Computed values

## CsAuF6 in F-43m
HSE06 results
computed minimum vertical gap between the valence and conduction bands: 4.75 eV

## monoclinic Br5Te8Y7 in Cm
HSE06 results
computed minimum vertical gap between the valence and conduction bands: 1.54 eV

## orthorhombic CeN2Sr in Pmmn
HSE06 results
computed minimum vertical gap between the valence and conduction bands: 2.34 eV

## orthorhombic CeLa2O5 in Pnma
HSE06 results
computed minimum vertical gap between the valence and conduction bands: 3.79 eV

## trigonal Cl3CsHg in P3121
HSE06 results
computed minimum vertical gap between the valence and conduction bands: 2.69 eV

## chalcopyrite AgAlS2
HSE06 results
computed minimum vertical gap between the valence and conduction bands: 3.20 eV
expt.: band gap = 3.13 eV (single crystal, room-temperature gap)

## monoclinic Br3La2N in C2/c
HSE06 results
computed minimum vertical gap between the valence and conduction bands: 4.33 eV

## hexagonal antiperovskite Ba3NSb in P63/mmc
HSE06 results
computed minimum vertical gap between the valence and conduction bands: 1.48 eV

## MnCrO3 in Pbcn
r2SCAN results
computed minimum vertical gap between the valence and conduction bands: 1.14 eV

## orthorhombic B2O3 in Fmm2
HSE06 results
computed minimum vertical gap between the valence and conduction bands: 7.64 eV
density ρ: 1.91 g/cm^3
expt.: B2O3 (amorphous): density = 1.84 g/cm³ (293 K)

## NbFeSb in F-43m
PBE results
computed minimum vertical gap between the valence and conduction bands: 1.16 eV

## hexagonal BrClFe in P63mc
r2SCAN+rVV10 results
computed minimum vertical gap between the valence and conduction bands: 1.03 eV

## rhombohedral Br9Cs3Zr2 in R3m
HSE06 results
computed minimum vertical gap between the valence and conduction bands: 1.58 eV

## rhombohedral KN5Re2 in R-3m
HSE06 results
computed minimum vertical gap between the valence and conduction bands: 0.28 eV

## CsTe2O6 in R-3m
HSE06 results
computed minimum vertical gap between the valence and conduction bands: 1.54 eV
expt.: band gap = 1.36 eV (powder, diffuse reflectance)

## triclinic Cs4K2Ni2O7 in P-1
r2SCAN+rVV10 results
computed minimum vertical gap between the valence and conduction bands: 0.33 eV